DFT-r2SCAN predicts that YbZrAs2 (space group R-3m) has a heat of formation of -1.51 eV/atom. r²SCAN+U gives CeBr3 (space group P6_3/m) a principal component of the electric field gradient at the bromine site of -9.67 ×10²¹ V/m², an asymmetry parameter of the electric field gradient at Br of 0.49, an absolute value of eQV_zz/h at the bromine nucleus of 72.2 MHz and a highest Br NQR frequency of 37.5 MHz. r²SCAN+rVV10 predicts that La3RhBi (space group Cmcm) has a NN La–Rh separation of 2.81 Å and a NN La–Bi separation of 3.43 Å. DFT-r2SCAN gives Ag3AuIn3O8 (space group P-1) an E_above_hull of 113 meV atom⁻¹, a cohesive energy of 3.72 eV/atom, a D_calc of 7.05 g/cc and a SOC-corrected formation energy of -0.927 eV/atom. DFT-r2SCAN predicts that Rh3Tl2S2 (space group R-3m) has a principal component of the electric field gradient at the rhodium site of -2.24 ×10²¹ V/m², an asymmetry parameter of the electric field gradient at Rh of 0.35, a principal component of the electric field gradient at the sulfur site of -4.27 ×10²¹ V/m², an asymmetry parameter of the electric field gradient at S of 0.00, an absolute value of eQV_zz/h at the sulfur nucleus of 7.16 MHz and a highest S NQR frequency of 3.58 MHz. DFT-HSE06 gives GeO2 (space group Cc) a calculated Eg of 5.55 eV. Measurements on GeO2 (rutile, P42/mnm) find a band gap of 4.68 eV (10 K, optical absorption). DFT-PBEsol gives Sr2NiRh2 (space group Cmce) a G of 29 GPa and a modulus of elasticity of 77 GPa. r²SCAN+rVV10 predicts that TeSeO (space group P2_1/m) has a density of states effective mass for electrons of 0.66 mₑ, an effective density of states for electrons at T = 300 K of 1.3e+19 cm⁻³, a splitting between the lowest and second-lowest conduction bands of 0.35 eV, a hole effective mass mh* of 0.81 mₑ, an effective hole mass for density of states calculations of 1.2 mₑ and a valence band effective density of states Nv at 300 K of 3.4e+19 cm⁻³. DFT-r2SCAN gives Ti3Mo5Rh2 (space group P4/mmm) a D_calc of 9.00 g/cc, a signed distance to the hull of all other phases (positive above) of 18 meV atom⁻¹, a cohesive energy of 5.71 eV/atom and a density of states at the Fermi level of 0.79 per eV per atom. DFT-r2SCAN gives Na2ThF6 (space group P321) an electron band mass of 22.00 mₑ. DFT-r2SCAN gives FePt6In (space group P4/mmm) a total magnetic moment per atom of 0.00 μB/atom. DFT-r2SCAN predicts that Ti3Nb3Ir2 (space group Pmm2) has a Debye temperature from elastic constants of 370.7 K. DFT-HSE06 gives Ag4BiF10 (space group I4/m) a calculated spin-resolved band gap (one channel) of 5.30 eV. DFT-r2SCAN gives rhombohedral HoOF (temperature: 600 K) a median phonon MFP for thermal transport of 9.2 nm, a median heat-carrier speed of 2.8 km s⁻¹ and a thermal-conductivity-weighted median phonon lifetime of 3.3 ps. r²SCAN+rVV10 gives Rb5InBr6 (space group C2/m) a heat of formation of -1.76 eV/atom. DFT-r2SCAN predicts that Ca3Ge (space group Cmcm) has an asymmetry parameter of the electric field gradient at Ge of 1. r²SCAN+rVV10 with HSE06 band edges predicts that the Ca self-interstitial (Ca_i) in SrCa8As6 (space group R-3) (growth conditions giving the lowest defect formation energy) (remark: further charges may be stable) has a formation energy at the VBM for charge state +2 of -1.30 eV, a formation energy at the VBM for charge state +1 of 0.51 eV and a formation energy at the VBM for charge state 0 of 2.50 eV. DFT-r2SCAN predicts that the (100) surface of ScPtAl (space group Pnma) (ending in Sc over Al) has a surface formation energy of 1.60 J/m². BEEF-vdW gives Sc substituting for Ca in Ca3UO6 (space group R-3) (1 in 12) a net spin magnetisation per cell of 1 μ_B and a largest atomic spin magnetic moment of 0.311 μ_B. r²SCAN shifted to the HSE06 gap gives AgMg5O6 (space group C2/m) a calculated energy difference ΔE (absorption onset minus band gap) of 0.07 eV, an absorption threshold for vertical transitions at α = 10 μm⁻¹ of 2.19 eV, an α at 589 nm (direct transitions only) of 0.00 per μm and an ideal solar cell efficiency for a 0.5 μm thick absorber with direct absorption only of 13.4 %. DFT-r2SCAN predicts that Rh3Te2 (space group Cmcm) has an interband ε2 at 0.5 eV of 47, an interband ε2 at 0.75 eV of 41, an interband ε2 at 1 eV of 36, an interband ε2 at 1.25 eV of 27, an interband ε2 at 1.5 eV of 23 and an interband ε2 at 2 eV of 19. DFT-r2SCAN gives Sr3Ni2Ge4 (space group C2/m) a principal component of the electric field gradient at the nickel site of -1.60 ×10²¹ V/m², an asymmetry parameter of the electric field gradient at Ni of 0.64, an absolute value of eQV_zz/h at the nickel nucleus of 6.26 MHz and a highest Ni NQR frequency of 3.34 MHz. DFT-r2SCAN predicts that the (112) surface of Mn2AlGe (space group I4/mmm) has a surface formation energy of 1.08 J/m². r²SCAN+U gives CsVF4 (space group P2/c) (temperature: 300 K) a lattice thermal conductivity along the a axis of 1.7 W/m·K, a lattice contribution to the b-axis thermal conductivity of 0.71 W/m·K and a c-axis lattice thermal conductivity of 1.9 W/m·K. DFT-r2SCAN gives Ca2PdPtGe4 (space group Amm2) an electronic density of states at the Fermi level N(EF) of 0.29 per eV per atom. DFT-r2SCAN predicts that the SrCoSiH(001) surface (space group P4/nmm) (non-spin-polarized) has a surface formation energy of 1.14 J/m². DFT-HSE06 gives Al2TiCl8 (space group C2/c) a calculated Eg of 3.07 eV. DFT-r2SCAN gives Sc2Pt2Zn3 (space group C2/m) (remark: metallic, and in good metals electrons carry most of the heat) a bulk/shear modulus ratio of 2.85, a longitudinal wave speed cL of 4.30 km s⁻¹, a vt of 2.10 km s⁻¹, a vm of 2.36 km s⁻¹, a θD of 274 K and a minimal lattice thermal conductivity (k_min) of 0.72 W/m·K. DD-RSH-CAM with spin-orbit coupling predicts that SrAl2ThO6 (space group P4/nbm) has a calculated DD-RSH-CAM Eg(min. direct) − Eg(fundamental) of 0.00 eV. DFT-PBEsol gives M-GdTaO4 a highest infrared-active longitudinal optical mode frequency of 810 cm^-1. DFT-HSE06 predicts that Ca2MgAl3 (space group R-3m) has a min. optical phonon freq. at Γ (imag. as negative) of 157.9 cm^-1. DFT-r2SCAN gives Ba2CuZn6Ga (space group R-3m) a mean atoms-in-molecules (AIM) charge on Ba of 1.19 e, a mean atoms-in-molecules (AIM) charge on Cu of -0.52 e, a mean atoms-in-molecules (AIM) charge on Zn of -0.21 e and a mean atoms-in-molecules (AIM) charge on Ga of -0.60 e.